Simulation summary

r2SCAN predicts that SrV2F6 (C2/m, #12) has a calculated density of 3.66 g/cm³, an energy above the convex hull of competing phases of 58 meV atom⁻¹ and a crystal binding energy relative to isolated atoms of 5.21 eV atom⁻¹.

a learned potential, quasi-harmonic to first order, on a structure that the potential relaxed and DFT didn't gives GdMgAg2 (Fm-3m, #225) an average linear thermal expansion coefficient at 300 K (machine-learning potential) of 15.1 ppm/K, a linear thermal expansivity α averaged over 300–1000 K with a machine-learned force field of 15.4 ppm/K, a MLIP-predicted mode-averaged Gruneisen parameter at T = 300 K of 1.65, a thermal pressure coefficient αK_T at 300 K (MLIP) of 3.13 MPa/K, a MLIP-predicted coefficient of thermal expansion αa at 300 K of 15.1 ppm/K and a b-axis CTE at 300 K (ML potential) of 15.1 ppm/K.

r²SCAN+rVV10 gives bismuth oxysulfide (Pnnm, #58) a static dielectric constant κ of 216.

Measurements on CaSi2 (P-3m1) find a volume of 22.25 Å³/atom (diffraction). MACE-MPA-0 (machine-learned potential) predicts that EuGe2-type calcium disilicide has an atomic volume of 21 A^3/atom.

PBE predicts that CdAu2I4 (I4_1/a, #88) has a calculated density of 2.44 g/cm³, an energy above the convex hull of competing phases of 16 meV atom⁻¹ and a crystal binding energy relative to isolated atoms of 2.02 eV atom⁻¹.

r2SCAN predicts that LaCu4Zn (Cmmm, #65) has a total magnetic moment per atom of 0.0 μB/atom.

r²SCAN+rVV10 predicts that AgMnP2S6 (C2, #5) has a largest atomic magnetic moment of 3.85 μB, a saturation magnetic polarisation Js of 0.00 T and an energy of the lowest non-ferromagnetic order relative to the ferromagnetic state of -3 meV per magnetic atom.

r²SCAN with spin-orbit coupling, self-consistent predicts that Ta4FeNiB4 (P4/mnc, #128) has a self-consistent r2SCAN magnetocrystalline anisotropy constant K of -1.69 MJ/m³ and a self-consistent r2SCAN magnetic anisotropy energy per magnetic atom of -1.183 meV.

PET-OMat-S+D3(BJ) (machine-learned potential) gives a sheet of CdCl2 (R-3m) (2 layers) a cleavage energy Ecl of 0.2 J m-2.

HSE06 gives KMgAs (P4/nmm) a total magnetic moment per atom of 0.0 μB/atom.

r2SCAN predicts that CuNiGaO4 (Imma, #74) has a calculated density of 6.10 g/cm³, an energy above the convex hull of competing phases of 40 meV atom⁻¹, a crystal binding energy relative to isolated atoms of 4.57 eV atom⁻¹ and a DOS(EF) of 0.25 per eV per atom.

PBE predicts that the (001) face of WTiO4 (P2_1/c, #14) (thickness t = 9.9 Å) has a computed direct gap Eg,dir of 0.517 eV.